Simulation summary

compound  symmetry  case  method  remark  result  experiment
LuAgS2O8  P21/m, No. 11  -  HSE06 hybrid DFT  -  theoretical band gap 5.08 eV  -
orthorhombic lanthanum indium oxide  -  -  HSEsol  -  lattice constant a 5.899 Å; lattice constant b 8.159 Å; lattice constant c 5.671 Å  a = 5.938, b = 8.214, c = 5.723 Å (295 K, X-ray diffraction, on the paper's own axes)
Ru2TaSc  Fm-3m, No. 225  -  r2SCAN meta-GGA  -  elastic constant (C11) 424 GPa; elastic constant (C12) 118 GPa; elastic constant (C44) 89.9 GPa  -
Ba3O  Cmme  -  r2SCAN meta-GGA  -  theoretical band gap 0.00 eV  -
Ca3Zn2Si3  Cmcm  -  r2SCAN meta-GGA  -  states at the Fermi level 0.32 per eV per atom  -
NbBa2O4  I4/mmm, No. 139  -  r2SCAN meta-GGA  -  formation energy -3.03 eV per atom  -
VCa5N5  Pbcm, No. 57  at 300 K  r2SCAN meta-GGA  -  lattice thermal conductivity (a) 4.0 W/(m K); lattice thermal conductivity (b) 4.2 W/(m K); lattice thermal conductivity (c) 4.7 W/(m K)  -
AuIrTa6(2 1 1) slab  Pm-3, No. 200  -  r2SCAN meta-GGA  -  work function 4.10 eV  -
Ag (metallic silver)  -  -  r2SCAN+D3  -  lattice constant a 4.071 Å  a = 4.08 Å (photographic X-ray diffraction)
VGaSe3  P21/m, No. 11  -  r2SCAN+rVV10  -  mean electron effective mass 2.50 electron masses  -
Ir3Fe  Pmmm, No. 47  -  r2SCAN+SOC  -  orbital moments (spins along c, Fe) 0.111 μB  -
Hf3TiSe8  R-3m  at 4.5 GPa  HSE06+D3(BJ)  doubtful  theoretical smallest direct gap 0.277 eV  -
MgRbCs2I5  Immm, No. 71  -  r2SCAN+rVV10  -  distance to the next valence band 0.04 eV  -
Ni2Lu Laves phase  -  -  r2SCAN meta-GGA  -  mean Bader charge (Lu) 1.43 e; mean Bader charge (Ni) -0.72 e  -
Ni3La4C5  C2/m, No. 12  -  r2SCAN meta-GGA  -  electrons per atom (filled shells, C 2p) 3.1; band centre from the Fermi level (filled shells, C 2p) -4.52 eV  -
Ni3AuIn4  Im-3m  -  PBEsol+DMFT  -  largest lasting moment of a d shell in the paramagnet 0.043 μB; largest instantaneous moment of a d shell 0.931 μB; mass enhancement of the quasiparticles 1.217  -
FeLiGe2O6  C2/c, No. 15  at 600 K  r2SCAN+U  -  frequency below which heat is carried (50%) 67 cm-1; frequency below which heat is carried (90%) 177 cm-1  -
NbCo4In  F-43m  -  r2SCAN meta-GGA  -  permittivity at 633 nm (ε1) -1.4; permittivity at 633 nm (ε2) 23  -
CaMg2Bi2  P-3m1  -  revTPSS  -  volume 30.0 Å³ per atom  volume = 29.57 Å³/atom (173 K, diffraction)
cementite-type Cr3C  -  -  r2SCAN meta-GGA  -  mean phonon frequency (Cr) 257 cm-1; mean phonon frequency (C) 525 cm-1  -
Ni9Co2Fe  P4/mmm, No. 123  -  r2SCAN meta-GGA  -  states at the Fermi level 0.84 per eV per atom  -
Na3Mn2US6  C2/m  -  r2SCAN meta-GGA  -  effective density of valence states at 300 K 3.1e+20 per cm³; distance to the next valence band of its spin 0.03 eV; distance to the valence top of the other spin 0.00 eV  -
wadsleyite-type manganese(II) orthogermanate  -  -  r2SCAN+U  -  electron density of states mass 0.22 m_e; effective density of conduction states at 300 K 2.7e+18 per cm³; distance to the next conduction band of its spin 2.01 eV; distance to the conduction bottom of the other spin 0.11 eV; hole mass 2.3 m_e; hole density of states mass 4.4 m_e  -
pyrochlore dysprosium stannate  -  -  HSE06 hybrid DFT  4f levels left out  theoretical least direct gap 4.60 eV  -
PaCs2I4Br2  C2/m, No. 12  -  HSE06 hybrid DFT  -  theoretical band gap 3.26 eV  -
Pb2ZrTiO6 (lead zirconate titanate 50/50)  I4mm, No. 107  n-type carriers  r2SCAN+SOC  -  highest power factor over relaxation time (300 K) 14 ×10¹⁰ W/(m K² s); highest power factor over relaxation time (600 K) 30 ×10¹⁰ W/(m K² s); highest power factor over relaxation time (900 K) 43 ×10¹⁰ W/(m K² s)  -
Ta3B1.5Ga0.5  P4/mbm, No. 127  substitutionally disordered alloy  r2SCAN meta-GGA  -  formation energy -0.57 eV per atom  -
MnCr2Ge  P21/m, No. 11  -  r2SCAN meta-GGA  the magnetic order is undecided  net magnetic moment 0.00 μB per atom  -
TiGeSb2S6  P6322  no spin  optB86b-vdW  -  formation energy -0.44 eV per atom  -
AuRhY2  Amm2, No. 38  -  r2SCAN meta-GGA  -  resistivity times mean free path along worst axis 22.0 ×10⁻¹⁶ Ω m²  -
MgCr2S4 (magnesium thiochromite)  Fd-3m, No. 227  -  r2SCAN meta-GGA  -  mean Bader basin volume (Mg) 6.4 Å³; mean Bader basin volume (Cr) 9.8 Å³; mean Bader basin volume (S) 26.5 Å³  -
CuRu2OI6  Cm  -  r2SCAN+rVV10  -  theoretical band gap 0.00 eV  -